First-principles data

Compound; Space group; Theory; Remark; Result; measured
Ba₂Eu₂Sb₂O; I4/mmm; r²SCAN+rVV10; -; "resistivity times mean free path along worst axis 643 ×10⁻¹⁶ Ω m²; spin polarisation of current -54 %"; -
ZrAu3Zn6; P21/m; r²SCAN; -; resistivity times mean free path along worst axis 32.7 ×10⁻¹⁶ Ω m²; -
CaCd2Sb2; C2/m; HSE06@PBE; -; calculated band gap 0.71 eV; -
columbite NiNb₂O₆; -; r²SCAN+U; without LO-TO splitting; top optical phonon 878 cm⁻¹; highest zone-centre phonon 882 cm⁻¹ (columbite, orthorhombic, powder, 300 K, micro-Raman)